Simulation summary

Crystal, Space group, Case, Method, Remark, Result
NbWC, P3m1, -, r²SCAN, -, lattice parameter a 3.094 angstrom; unit-cell edge length c 4.780 angstrom; density 12.10 g cm⁻³; mean nearest-neighbor separation 2.144 angstrom
Y6Rh2In, Immm, -, r²SCAN, -, shear modulus G 29.3 GPa; modulus of elasticity 76.6 GPa; Poisson's ratio (μ) 0.30; density 5.99 g cm⁻³; modulus of hydrostatic compression 65.0 GPa; universal elastic anisotropy index 0.09
C₁₂H₇NO₃, P-1, -, HSE, -, theoretical bandgap energy 2.9 eV
L11 PtCu(02-21) surface, R-3m, -, r²SCAN, -, workfunction 5.2 eV
Ag₃(SO₄)F, P-43m, -, r²SCAN, -, E above hull 7 meV/atom; energy of cohesion 3.66 eV atom⁻¹; density 5.85 g cm⁻³
CsCd₅Cl₁₁, C2/m, -, r2SCAN+rVV10, -, 5p orbital population per Cs atom (occupied states) 6.0; Cs 5p-band center vs. VBM (occupied states) -5.96 eV; 4d orbital population per Cd atom (occupied states) 10; Cd 4d-band center vs. VBM (occupied states) -6.79 eV; 3p orbital population per Cl atom (occupied states) 5.7; Cl 3p-band center vs. VBM (occupied states) -1.56 eV
"CuAl(001) on Ta₂Si(101), coincidence cell 2", -, -, r2SCAN+rVV10, -, work of separation W_sep 3.79 J/m²; minimum distance across the interface d_min 2.29 angstrom; Φ(film) − Φ(substrate) 0.359 eV
WNi6Au, P4/mmm, -, r²SCAN, -, volume per atom 12 Å^3/atom
CoPt₄Cu₅, P-1, -, MS-PBEl, doubtful: it includes the strain energy of another functional's geometry, formation energy -0.1 eV atom⁻¹
TaCrRu2, Fm-3m, "double counting: fixed, bands: r2scan, kelvin: 600", "r2SCAN+DMFT at 600 K with a fixed double counting, paramagnetic", -, "Eg (DMFT, paramagnetic) 0.0 eV; largest long-lived local moment of the paramagnet along a single axis from dynamical mean-field theory 3.10 Bohr magnetons; largest instantaneous local magnetic moment along one axis from DMFT 3.44 Bohr magnetons"
CrP4, C2/c, -, r²SCAN, -, volume per atom 16 Å^3/atom
Ga₂CrMoO₆, C2/c, at a temperature of 300 K, r2SCAN+U, -, median phonon MFP for thermal transport 170 nm; median group speed of heat-conducting phonon modes 3.4 km s⁻¹; median phonon lifetime (heat-carrying modes) 44 ps
CsLiPbSe₂, C2/m, -, DFT-LDA, doubtful: it includes the strain energy of another functional's geometry, formation energy -1.0 eV atom⁻¹
Na₄LiCe₃O₈, R-3m, -, r2SCAN+U, "One compound that might be among its lowest competing phases, Ce16O27 (from the Materials Project, space group P1, with 86 atoms in its primitive cell), went uncalculated, so the energy above the hull may be too low", E above hull 67 meV/atom
BaCoO₂(10-10) surface, P3₁21, "CoO-terminated, with Ba beneath", r2SCAN+U, -, theoretical surface bandgap Eg 1.04 eV
Mg₃MoN₄, Pmn2₁, -, r²SCAN, -, "spontaneous polarisation 114 μC/cm2; barrier height for polarisation switching, upper bound 85.1 meV/atom; polar well depth ΔE per atom (upper bound) 85.1 meV/atom; upper limit of the intrinsic coercive field 22.9 MV/cm; nonpolar reference energy per atom above the polar state 85.1 meV/atom"